- Sr2SnIrO6 [P2_1/c]: r²SCAN elastic constant (C11) 250 GPa, elastic constant (C12) 144 GPa, elastic constant (C13) 133 GPa, elastic constant (C22) 244 GPa, elastic constant (C23) 113 GPa, elastic constant (C33) 283 GPa
- spessartine (Mn3Al2Si3O12): r2SCAN+U elastic constant (C11) 309 GPa, elastic constant (C12) 113 GPa, elastic constant (C44) 93.1 GPa; vs experiment: C11 310 GPa (295 K, Brillouin scattering), C12 113.5 GPa (spessartite, garnet, single crystal, 298 K, 95 mol% spessartite), C44 95.2 GPa (spessartite, garnet, single crystal, 298 K, 95 mol% spessartite)
- TaW2 [Fmmm]: r²SCAN elastic constant (C11) 459 GPa, elastic constant (C12) 193 GPa, elastic constant (C13) 192 GPa, elastic constant (C22) 399 GPa, elastic constant (C23) 220 GPa, elastic constant (C33) 438 GPa
- NaSn2(PO4)3 [R-3]: r²SCAN elastic constant (C15) -1.2 GPa
- Sc6AsS3 [P21/m]: r²SCAN elastic constant (C11) 156 GPa, elastic constant (C12) 54.6 GPa, elastic constant (C13) 56.8 GPa, elastic constant (C22) 169 GPa, elastic constant (C23) 52.2 GPa, elastic constant (C33) 139 GPa
- La2MoO6 [I4_1/acd]: r²SCAN elastic constant (C11) 168 GPa, elastic constant (C12) 54.9 GPa, elastic constant (C13) 77.0 GPa, elastic constant (C33) 192 GPa, elastic constant (C44) 48.7 GPa, elastic constant (C66) 39.0 GPa
- Ta4Nb4Mo3 [C2/m]: r²SCAN elastic constant (C46) -11.6 GPa
- Pr5Ru2O12 [C2/m]: r²SCAN elastic constant (C44) 52.6 GPa, elastic constant (C55) 62.3 GPa, elastic constant (C66) 58.4 GPa, elastic constant (C15) 12.2 GPa, elastic constant (C25) -0.7 GPa, elastic constant (C35) -1.1 GPa
- La2VIr3Ge4 [P-4m2]: r²SCAN elastic constant (C11) 196 GPa, elastic constant (C12) 102 GPa, elastic constant (C13) 121 GPa, elastic constant (C33) 194 GPa, elastic constant (C44) 56.2 GPa, elastic constant (C66) 26.5 GPa
- BaSr2Zn2 [C2/c]: r²SCAN elastic constant (C44) 5.5 GPa, elastic constant (C55) 9.3 GPa, elastic constant (C66) 5.3 GPa, elastic constant (C15) -1.9 GPa, elastic constant (C25) -4.9 GPa, elastic constant (C35) -2.5 GPa
- Gd3(BO3)S3 [P-1]: r²SCAN elastic constant (C24) -14.0 GPa, elastic constant (C25) 7.6 GPa, elastic constant (C26) 4.4 GPa, elastic constant (C34) -1.5 GPa, elastic constant (C35) 5.9 GPa, elastic constant (C36) -3.4 GPa
- Ta5As4 [I4/m]: r²SCAN elastic constant (C16) 12.4 GPa
- YSc2Se [Cmcm]: r²SCAN elastic constant (C11) 131 GPa, elastic constant (C12) 40.6 GPa, elastic constant (C13) 49.9 GPa, elastic constant (C22) 128 GPa, elastic constant (C23) 35.5 GPa, elastic constant (C33) 111 GPa
- Ti2NiPdCu2In2 [P-4m2]: r²SCAN elastic constant (C11) 233 GPa, elastic constant (C12) 73.0 GPa, elastic constant (C13) 137 GPa, elastic constant (C33) 170 GPa, elastic constant (C44) 81.7 GPa, elastic constant (C66) 20.9 GPa
- BaCaPd2In4 [Amm2]: r²SCAN elastic constant (C44) 22.7 GPa, elastic constant (C55) 24.5 GPa, elastic constant (C66) 47.4 GPa
- ScIn2CrO6 [R3]: r2SCAN+U elastic constant (C15) -1.0 GPa
- Ti4PN2 [Cmcm]: r²SCAN elastic constant (C11) 338 GPa, elastic constant (C12) 159 GPa, elastic constant (C13) 150 GPa, elastic constant (C22) 293 GPa, elastic constant (C23) 162 GPa, elastic constant (C33) 362 GPa
- Na2AuAs [Cmcm]: r²SCAN elastic constant (C11) 69.6 GPa, elastic constant (C12) 12.6 GPa, elastic constant (C13) 5.5 GPa, elastic constant (C22) 72.8 GPa, elastic constant (C23) 36.6 GPa, elastic constant (C33) 58.3 GPa
- RbCoF4 [P-1]: r2SCAN+U elastic constant (C11) 57.7 GPa, elastic constant (C12) 16.9 GPa, elastic constant (C13) 25.0 GPa, elastic constant (C22) 36.9 GPa, elastic constant (C23) 21.0 GPa, elastic constant (C33) 27.0 GPa
- BaRhCu2 [R-3m]: r²SCAN elastic constant (C11) 166 GPa, elastic constant (C12) 74.8 GPa, elastic constant (C13) 19.5 GPa, elastic constant (C33) 109 GPa, elastic constant (C44) 7.9 GPa, elastic constant (C14) 7.7 GPa
- HfTiRhIr [F-43m]: r²SCAN (remark: elastically unstable) elastic constant (C11) 164 GPa, elastic constant (C12) 227 GPa, elastic constant (C44) 39.0 GPa
- La2Rh2In [Immm]: r²SCAN elastic constant (C44) 13.5 GPa, elastic constant (C55) 10.8 GPa, elastic constant (C66) 8.0 GPa
- AgNi2Se3 [P-3m1]: r²SCAN elastic constant (C11) 124 GPa, elastic constant (C12) 42.1 GPa, elastic constant (C13) 47.8 GPa, elastic constant (C33) 74.8 GPa, elastic constant (C44) 15.4 GPa, elastic constant (C14) 8.3 GPa
- LaMg5P4 [P-3m1]: r²SCAN elastic constant (C11) 121 GPa, elastic constant (C12) 54.7 GPa, elastic constant (C13) 38.4 GPa, elastic constant (C33) 117 GPa, elastic constant (C44) 41.1 GPa, elastic constant (C14) -10.9 GPa
- CaPt2Sb2 [P2_1/m]: r²SCAN elastic constant (C11) 135 GPa, elastic constant (C12) 75.3 GPa, elastic constant (C13) 95.7 GPa, elastic constant (C22) 122 GPa, elastic constant (C23) 82.8 GPa, elastic constant (C33) 126 GPa
- BaCuF6 [P-1]: r²SCAN elastic constant (C11) 90.9 GPa, elastic constant (C12) 33.6 GPa, elastic constant (C13) 26.5 GPa, elastic constant (C22) 56.8 GPa, elastic constant (C23) 43.4 GPa, elastic constant (C33) 75.3 GPa
- SrSc2Te4 [Cmcm]: r2SCAN+rVV10 elastic constant (C44) 16.2 GPa, elastic constant (C55) 27.3 GPa, elastic constant (C66) 38.4 GPa
- Sr4Sn4O11 [Pm]: r²SCAN elastic constant (C46) 1.8 GPa
- La4PtO7 [C2/m]: r²SCAN elastic constant (C46) -18.5 GPa
- HfTaMn2 [P4/mmm]: r²SCAN elastic constant (C11) 382 GPa, elastic constant (C12) 114 GPa, elastic constant (C13) 112 GPa, elastic constant (C33) 369 GPa, elastic constant (C44) 64.6 GPa, elastic constant (C66) 69.3 GPa
- Ca6IrAg5 [Cmmm]: r²SCAN elastic constant (C11) 77.0 GPa, elastic constant (C12) 26.6 GPa, elastic constant (C13) 34.7 GPa, elastic constant (C22) 72.1 GPa, elastic constant (C23) 36.0 GPa, elastic constant (C33) 62.6 GPa
- CuMgInTe3 [Cm]: r2SCAN+rVV10 elastic constant (C46) -4.5 GPa